DFT results

Q: What does PBE give for Mn3N2 (space group P63/mmc, no. 194)?
A: The maximum atomic magnetic moment μ_max is 2.50 Bohr magnetons, the volume magnetization μ0M is 0.00 T, the Fermi-level spin polarization magnitude is 0.0 % and the E(lowest non-FM order) − E(FM) is -146 meV per magnetic atom.
In the lab, Mn3N2 (I4/mmm) shows an ordered moment of 3.4 μB (for Mn, 11 K, neutron powder diffraction).

Task: estimate the r2SCAN+rVV10 result for Ac2O2Te (space group I4/mmm, no. 139).
Answer: electron DOS mass 0.48 m_0, lightest principal electron mass 0.34 m_0, electron effective mass in the heaviest direction 1.17 m_0, splitting between the lowest and next conduction bands at the conduction band minimum 0.40 eV, hole density-of-states effective mass 4.06 m_0 and minimum eigenvalue of the hole effective-mass tensor 0.44 m_0

Q: What does r2SCAN+U give for LiMn2O4 (space group Imma)?
A: The density ρ is 4.26 g cm⁻³.
Measurements on LiMn2O4 (spinel, Fd-3m) find a density of 4.2 g/cm³ (theoretical density).

Task: estimate the PBE result for Cs2SeS2 (space group Cmc21).
Answer: density ρ 3.64 g cm⁻³, ΔE vs. competing phases 0 meV per atom and atomisation energy per atom 2.87 eV per atom

Task: estimate the r2SCAN result for Ca2Pt3 (space group Cmce, no. 64).
Answer: density ρ 10.49 g cm⁻³, atomisation energy per atom 5.24 eV per atom and DOS at the Fermi level 0.266 per eV per atom

Task: estimate the PBEsol result for MgCdSe2 (space group R-3m, no. 166).
Answer: computed energy band gap 0.55 eV

Task: estimate the r2SCAN+U result for Li5Ni2Fe2O10 (space group C2, no. 5) (remark: the magnetic order is undecided).
Answer: maximum atomic magnetic moment μ_max 3.92 Bohr magnetons, volume magnetization μ0M 0.63 T and E(lowest non-FM order) − E(FM) 0.0 meV per magnetic atom

Q: What does r2SCAN+U give for Li2Ni2Tc2O7 (space group C2/m, no. 12)?
A: The maximum atomic magnetic moment μ_max is 1.66 Bohr magnetons, the volume magnetization μ0M is 0.00 T and the E(lowest non-FM order) − E(FM) is -128 meV per magnetic atom.

Q: What does r2SCAN+U give for Rb4YCr2F12 (space group I41md)?
A: The ΔEf is -3.29 eV per atom.

Task: estimate the HSE06 result for TaNbO4I2 (space group P21/m, no. 11).
Answer: computed minimum vertical gap between the valence and conduction bands 1.84 eV

Q: What does PBE give for YMnGa (space group P4/nmm, no. 129)?
A: The maximum atomic magnetic moment μ_max is 3.14 Bohr magnetons, the volume magnetization μ0M is 0.00 T, the Fermi-level spin polarization magnitude is 0.0 % and the E(lowest non-FM order) − E(FM) is -75 meV per magnetic atom.

Task: estimate the LDA result for InScO3 (space group P63/mmc, no. 194).
Answer: computed direct band gap 2.409 eV